Within a Pourbaix diagram (r2SCAN+U, with tabulated energies of ions and oxides), Na3Ni4O8 (P1) (pH: 14) is found to have a ΔG_pbx (pH 14, 1.6 V) of 0.12 eV per atom, a fraction of atoms, not counting oxygen and hydrogen, that pass into solution or the gas phase at pH 14 and a potential of 1.6 V of 24 % and a volume of O-bearing solid corrosion products normalized to the volume of material consumed (pH 14, 1.6 V) of 1.0.